Simulation summary

r²SCAN predicts that a neutral P vacancy in BaBPO5 [P3121] (P-rich) has a defect formation energy without geometry optimisation of 16.24 eV and a change in total magnetic moment of 1 μ_B. r²SCAN with HSE06 band edges gives Ge vacancy in Be2Ge2AsP3 [C2] (in the growth that favours it most) (remark: further charges may be stable) a charge-state +2 formation energy (EF at the VB maximum) of 2.27 eV, a charge-state +1 formation energy (EF at the VB maximum) of 1.66 eV, a charge-state 0 formation energy (EF at the VB maximum) of 1.90 eV, a charge-state -2 formation energy (EF at the VB maximum) of 5.52 eV and a charge-state -3 formation energy (EF at the VB maximum) of 7.19 eV. r²SCAN with HSE06 band edges predicts that Y_Sr in scheelite-type SrZnF₄ has a luminescence band width at 300 K for capture of a hole by the defect with charge 0 of 0.93 eV. HSE gives Ag on Zn's site next to Al on Zn's site in zinc-blende ZnS [F-43m] a (+/0) charge transition level above the VBM of 0.25 eV and a (+/0) charge transition level below the CBM of 3.13 eV. r²SCAN+U, of the electrons alone, at long wavelengths gives La₂MgTiO₆ (lanthanum magnesium titanate) [P2₁/c, No. 14] a refr. index of 2.182 and a Δn of 0.033. r²SCAN predicts that CuHgS₂ [I4̄2d, No. 122] has a G of 17 GPa and a tensile modulus of 48 GPa. SCAN predicts that ordered Be₃Cd₀.₅Hg₀.₅Te₄ [F4̄3m, No. 216] has a direction-averaged hole mass mh (harmonic mean) of 0.261 m0 and a median optical transition energy of 5.048 eV. HSE predicts that neutral W_Rh in W₃RhB₃ [Cmcm, No. 63] (42-atom cell, chemical potentials of the pure elements) (remark: doubtful: it includes the strain energy of another functional's geometry) has a formation energy of 1.5 eV. GGA-PBEsol gives RbKZnO₂ [I4mm, No. 107] a B0 of 30 GPa. G0W0+BSE gives SrCaZrPbO6 [R3] (-0.8% uniaxial strain along [1-100]) a binding energy of the first direct exciton of 0.513 eV, a photon energy of the first optically allowed exciton resonance of 3.277 eV and a n_BSE(589 nm) of 2.299. r²SCAN predicts that Zr₄Co₂In₅ [P2/m, No. 10] has an electronic DOS at the Fermi energy of 0.34 per eV per atom. GGA-PBEsol gives La₂Rh [Fm3̄m, No. 225] a density of states within about 0.2 eV of the Fermi energy of 1.041 states/eV per atom, an average band velocity magnitude at EF of 4.219 10⁵ m/s, a stiffness matrix element C11 of 109.6 GPa, a stiffness matrix element C12 of 37.89 GPa and a stiffness matrix element C44 of -6.05 GPa. As measured, NbZn3 (Pm-3m) has a volume of 15.22 Å³/atom (diffraction). r²SCAN gives L12 NbZn₃ [Pm3̄m, No. 221] a mean atomic volume of 15 Å^3/atom. r²SCAN predicts that the (100) surface plane of urusovite (CuAlO(AsO₄)) (terminated by Cu over O) has a magnetization integrated within the sphere around each topmost Cu atom of 0.66 μ_B. r²SCAN gives Ba₂IrTaO₆ [Fm3̄m, No. 225] (T = 300 K) a lattice heat conductivity of 10 W m⁻¹ K⁻¹, a kL (no isotope scattering) of 10 W m⁻¹ K⁻¹, a lattice thermal conductivity κL for 100 nm grains of 7.2 W m⁻¹ K⁻¹, a lattice thermal diffusivity (D_lat) of 4.2 mm²/s, a CV per unit volume of 2.49 MJ/(m³ K) and a mode-heat-capacity-weighted average anharmonic linewidth as a percentage of frequency of 1.3. HSE predicts that NaCr3O8 [C2/m] has a calculated energy band gap of 3.1 eV.